Calculated properties

We ran DFT-r2SCAN on monoclinic Sr2CeZrO6 (P2_1/c) and found that its valence-band separation Ev1 − Ev2 is 0.00 eV.

We ran DFT-r2SCAN on Sr3Pd7Sn2 (R-3m) and found that its C11 is 123 GPa, its C12 is 62.5 GPa, its C13 is 63.6 GPa, its C33 is 164 GPa, its C44 is 32.1 GPa and its C14 is 8.1 GPa.

When SrO2 (I4/mmm) is calculated with rev-vdW-DF2, the V/N is 14.0 Å³/atom. As measured, SrO2 (I4/mmm) has a volume of 13.76 Å³/atom (diffraction).

When rhombohedral Ca4Bi2O9 (R-3c) is calculated with DFT-r2SCAN, the modulus of rigidity (G) is 35 GPa and the Young modulus is 92 GPa.

When trigonal B3Al3As2Sb4 (P3m1) is calculated with DFT-PBEsol (remark: without LO-TO splitting), the ω_max(Γ) is 597 cm^-1.

When holes in AgIn3Se5 (P1) is calculated with HSE06 + spin-orbit coupling, the peak thermoelectric power factor per relaxation time at 300 K for a thermopower magnitude of 100 μV/K or more is 7.0 ×10¹⁰ W/(m K² s).

When tetragonal Ca2Co3As4 (P4mm) is calculated with DFT-r2SCAN, the V/N is 17.3 Å³/atom.

When ZnMnZrS4 (Imma) is calculated with DFT-HSE06, the theoretical band gap Eg is 0.40 eV.

We ran DFT-r2SCAN on BaPt3Al2 (P6/mmm) and found that its hyperbolic spectral bandwidth Δ(ħω) is 0.00 eV and its ⟨ε2^inter⟩ (800–2500 nm) is 37.

We ran DFT-r2SCAN on tetragonal MgCo5Ga4 (P4/mmm) and found that its main component Vzz of the EFG tensor at Mg is 0.39 ×10²¹ V/m², its electric field gradient asymmetry η at the magnesium nucleus is 0.83, its absolute value of eQV_zz/h at the magnesium nucleus is 1.88 MHz and its highest zero-field quadrupole resonance frequency of the Mg nuclei is 0.510 MHz.

We ran r2SCAN with HSE06 band edges on a missing In atom in wolframite indium niobate (remark: further charges may be stable) and found that its (+/2+) level relative to the valence band maximum is 1.41 eV, its (+/2+) level's depth below the conduction band minimum is 3.40 eV, its (3-/+) level relative to the valence band maximum is 1.60 eV and its (3-/+) level's depth below the conduction band minimum is 3.21 eV.

When a neutral missing Sr atom (next to 12 Pt and 4 Sr) in monoclinic Sr3YPt8 (Cm) (36-atom cell, from the pure elements) is calculated with DFT-r2SCAN, the ΔEf is 1.74 eV.

When hexagonal LaPd4B (P6/mmm) is calculated with DFT-r2SCAN, the abs. cross section per particle volume (small sphere in water, 400–700 nm) is 15 μm²/μm³ and the abs. cross section per particle volume (small sphere in water, 700–1350 nm) is 5.2 μm²/μm³.

We ran DFT-HSE06 on Bi2O3 (P63mc) and found that its theoretical band gap Eg is 2.45 eV. In experiments on Bi2O3 (cubic), the band gap is 2.9 eV (300 K, approximate).

We ran DFT-r2SCAN on orthorhombic CuMgRhO4 (Imma) and found that its modulus of rigidity (G) is 58.1 GPa, its Young modulus is 157 GPa, its Poisson's ratio ν is 0.35, its density is 5.65 g/cm^3, its bulk modulus (K) is 176 GPa and its A^U is 0.71.

When Pd5Pt2Al (Pbam) is calculated with DFT-r2SCAN, the nearest-neighbour bond length d(Pd–Al) is 2.68 angstrom and the nearest-neighbour bond length d(Pd–Pt) is 2.70 angstrom.